Computed values

## NpSi₂ (I4₁/amd), spin polarization neglected
r2SCAN results
computed band gap Eg: 0.0 eV

## NiPdO4 (P2/m)
r²SCAN+rVV10 results
computed band gap Eg: 1.0 eV

## antifluorite Li₂O, -2% biaxial strain parallel to (001)
GW (G₀W₀@PBEsol) results
computed band gap Eg: 7.4 eV
measured: unstrained Li2O (Fm-3m): band gap = 8.0 eV

## ordered GaTe₀.₅Se₀.₅ (P-3m1), uniaxial strain ∥ [0001]: -3.6%
PBEsol results
remark: doubtful: the gap is so narrow that the bands may be crossed or inverted
computed band gap Eg: 0.0 eV
measured: GaTe0.5Se0.5 (alloy, monoclinic, C2/m): band gap = 1.8 eV (nanostructure, photoluminescence)

## CuAu-type NaBi
LDA+SOC results
computed band gap Eg: 0.0 eV
measured: band gap = 0 eV (a metal, no gap)

## Ti₃Co₅B₂ (P4/mbm), spin polarization neglected
r2SCAN results
computed band gap Eg: 0.0 eV

## NiAs-type NiBi (P63/mmc), (11-20) surface, 8.2 Å film
PBEsol results
computed band gap Eg: 0.0 eV
measured: bulk NiBi (B8_1, P63/mmc): band gap = 0 eV (a metal, no gap)

## InAl₂As₃ (P3m1), in the unit cell of InAl₂Sb₃
HSE06 results
computed band gap Eg: 0.2 eV